Computed values

Zr6Cu7Zn16 (space group Fm-3m); r²SCAN; spectral reflectance R(λ) at 450 nm: 49 %; spectral reflectance R(λ) at 550 nm: 57 %; spectral reflectance R(λ) at 633 nm: 58 %; spectral reflectance R(λ) at 650 nm: 58 %
ScMg2Au (space group F-43m); r²SCAN; Sc 3d partial density of states at the Fermi level per eV per Sc atom: 1.08; Au 5d partial density of states at the Fermi level per eV per Au atom: 0.051
Ru3Nb5O16 (space group P-421m); r²SCAN; bulk elastic modulus: 245 GPa
Ca4SbS2 (space group Cmcm); r²SCAN+rVV10 shifted to the HSE06 gap; long-wavelength refractive index: 2.82; high-frequency dielectric constant: 7.97; refractive index at 589 nm: 2.45; optical birefringence (λ → ∞): 0.197; birefringence at 589 nm: 0.163; direct absorption onset at α = 1 μm⁻¹: 1.00 eV
GeAsTe3 (space group P-31m), holes; HSE06 + spin-orbit coupling; (PF/τ)_max (300 K): 13 ×10¹⁰ W/(m K² s); (PF/τ)_max (600 K): 28 ×10¹⁰ W/(m K² s); (PF/τ)_max (900 K): 44 ×10¹⁰ W/(m K² s)
SrBi2SnS6 (space group R3), (10-11)-oriented surface, half a layer of S termination above Sn and, on the other side, half a layer of S termination above Bi, S and S; r²SCAN+rVV10; average surface energy: 0.62 J m-2; average isotropic surface stress (positive = tensile): 0.2 N/m
Ti4Ir5In (space group P4/mmm); r²SCAN; average net Bader charge per Ti atom: 1.57 e; average net Bader charge per Ir atom: -1.40 e; average net Bader charge per In atom: 0.74 e
calcium pyroborate (Ca2B2O5) (space group P212121); GW (G₀W₀@r²SCAN); calculated Eg^dir: 7.93 eV; quasiparticle renormalization factor Z at the VBM: 0.80; Z(CBM): 0.87
palladium thiophosphate (Pd3P2S8) (space group P-3m1), S vacancy (V_S), 2d site at (1/3, 2/3, 0.6), at the chemical potential limit minimizing the defect formation energy; r²SCAN+rVV10 with HSE06 band edges; defect formation energy E^f for a mid-gap Fermi level: 0.87 eV
Au8Ga2Sn (space group C2/m); r²SCAN; ε″ (interband, 0.5 eV): 104; ε″ (interband, 0.75 eV): 66; ε″ (interband, 1 eV): 46; ε″ (interband, 1.25 eV): 38; ε″ (interband, 1.5 eV): 30; ε″ (interband, 2 eV): 16
SrCa3Cu4 (space group P3m1), -1% uniaxial strain along [1-100]; r²SCAN; volume per atom: 27.5 Å³/atom
Fe3ZnGe (space group R-3m); r²SCAN; mass density: 7.44 g/cm3
hexagonal lithium potassium sulfate; r²SCAN; single-crystal elastic constant C11: 59.7 GPa; single-crystal elastic constant C12: 28.9 GPa; single-crystal elastic constant C13: 24.4 GPa; single-crystal elastic constant C33: 85.2 GPa; single-crystal elastic constant C44: 22.9 GPa [expt.: C11 57 GPa (295 K, ultrasonic pulse echo), C12 28.7 GPa (at room temperature, by ultrasonic measurement, on a single crystal), C13 22.4 GPa (at room temperature, by ultrasonic measurement, on a single crystal), C33 67 GPa (295 K, ultrasonic pulse echo), C44 21.1 GPa (295 K, ultrasonic pulse echo)]
La3Si2O8Cl (space group C2/c), 300 K; r²SCAN; cutoff frequency for 50% of the phonon heat transport in 100 nm grains: 69 cm^-1; cutoff frequency for 90% of the phonon heat transport in 100 nm grains: 459 cm^-1
TiPdP (space group Pnma); r²SCAN; Ti-site Vzz: -1.84 ×10²¹ V/m²; titanium electric field gradient (EFG) asymmetry parameter: 0.09; magnitude of e²qQ/h at the Ti site: 11.0 MHz; highest-frequency Ti NQR line: 2.35 MHz; P-site Vzz: 2.69 ×10²¹ V/m²; phosphorus electric field gradient (EFG) asymmetry parameter: 0.29
Na2ZnB6O11 (space group C2/c); r²SCAN; calculated VBM–CBM gap: 5.41 eV
CaCuBi (space group P63mc); SOGGA; bulk elastic modulus: 56 GPa
Ho5Ir3 (space group P63/mcm), (10-10)-oriented surface; RPA, on RPBE's structures; E_ads^RPA(CO): -2.19 eV
MgZnO2 (space group R3m), under an applied pressure of 2 GPa; rigid-ion Morse (force field); volume per atom: 11.7 Å³/atom
La5PSe4 (space group I4/mmm), neutral interstitial P (P_i), supercell of 30 atoms; r²SCAN; density of electronic states g(E) within roughly 0.4 eV on either side of the Fermi level: 0.405 states/eV per atom
Ca2ZrO4 (space group Pbam), Co-for-Zr substitution (Co_Zr); r²SCAN with HSE06 band edges (remark: further charges may be stable); emission FWHM at room temperature for hole capture in charge state -2: 0.63 eV
Au4Sn3 (space group I4/mmm); GGA-PBEsol; heat of formation: -0.08 eV atom⁻¹
K4Ag4BrF15 (space group Cm); r²SCAN; magnetic moment: 0.00 μ_B/atom
scheelite-type yttrium chromate(V); r²SCAN+U; bulk elastic modulus: 156 GPa [expt.: bulk modulus 151 GPa (powder, XRD in diamond-anvil cell)]